Simulation summary

crystal	symmetry	system	method	volume per atom [A^3/atom]	experiment
orthorhombic Cu₂GeO₃	#20	-	HSE06	20.0	-
trigonal CaTlSbCl₆	#149	-	r²SCAN	32.7	-
triclinic copper zinc iodide CuZnI₃	#2	-	r2SCAN+rVV10	32.9	-
baddeleyite-type ScOF	-	-	r²SCAN	11.4	volume 11.46 Å³/atom (diffraction)
rhombohedral SrMgPd₄Sn₂ intermetallic	#166	-	PBEsol	19.6	-
orthorhombic niobium cobalt germanide NbCoGe	#62	+0.75% [001] uniaxial strain	PBEsol	13.8	-
monoclinic KGeVSe₃	#11	-	r2SCAN+rVV10	25.0	-
monoclinic MgPd₃Sn₂ intermetallic	#12	-	r²SCAN	18.8	-
rutile MnF₂	#136	-	r2SCAN+U, at 300 K with vibrations	13.3	volume 13.11 Å³/atom (diffraction)
Hf2ZrPd4As4	Pm	-	r²SCAN	18.0	-
CuAl2Se3I	Cm	-	PBEsol	24.7	-
tetragonal Mn₂Pd₆Cu intermetallic	#136	-	r2SCAN+rVV10	14.3	-
rhombohedral silver zirconium fluoride Ag₇Zr₆F₃₁	#148	-	r²SCAN	12.5	volume 12.61 Å³/atom (diffraction)
BaGaAlTe4	P4/nbm	-	r2SCAN+rVV10	34.8	-
MgHgSe2	Cm	-	HSE06	27.8	-
cubic iron aluminum oxide FeAl₂O₄	#227	-	PET-OMATPES (a learned potential that was trained on r2SCAN), at its own relaxed structure and not DFT's	9.6	volume 9.69 Å³/atom (diffraction)
orthorhombic CaRhPdAl₅ intermetallic	#44	-	r²SCAN	18.0	-
monoclinic sodium magnesium iron oxide Na₃Mg₂FeO₆	#12	-	r2SCAN+U	10.3	-
rhombohedral scandium yttrium aluminum nitride Sc₂YAl₂N₅	#160	(0001) in-plane biaxial strain of +3%	HISS	11.1	-
BaSr2	R-3m	-	r²SCAN	59.8	-
monoclinic dysprosium magnesium germanide Dy₄Mg₇Ge₆	#12	-	r²SCAN	21.6	-
tetragonal lithium copper palladium chloride LiCuPdCl₆	#102	-	r²SCAN	21.1	-
tetragonal Hf₂GaPb₃ intermetallic	#115	under 3 GPa	PBEsol	22.5	-
cubic Sr₂NCl	#227	-	SevenNet-l3i5+D3(BJ) (machine-learned potential)	22.7	Sr2NCl (R-3m): volume 22.81 Å³/atom (diffraction)
trigonal In₂B₄PSb₅	#156	(0001) in-plane biaxial strain of +0.75%	r2SCAN+rVV10	21.7	-
trigonal ordered In₀.₅Al₁.₅NAs	#156	-	PBEsol	17.3	-
orthorhombic CH₄N₂S	#26	-	rVV10	10.7	-
Ni2Co3RuSi4	Fmm2	-	SevenNet-0 (machine-learned potential)	12.2	-
rhombohedral B₂NP	#160	-	r2SCAN-L	8.8	-
triclinic Na₇CaSi₈O₇N₉	#1	-	r2SCAN+rVV10	11.6	-
hexagonal lanthanum copper silicide LaCuSi	#194	-	PBEsol	20.7	volume 21.41 Å³/atom (diffraction)
orthorhombic ordered ScSn₂.₅Ge₀.₅	#38	-	PET-MAD-S 1.6 (machine-learned potential)	24.3	-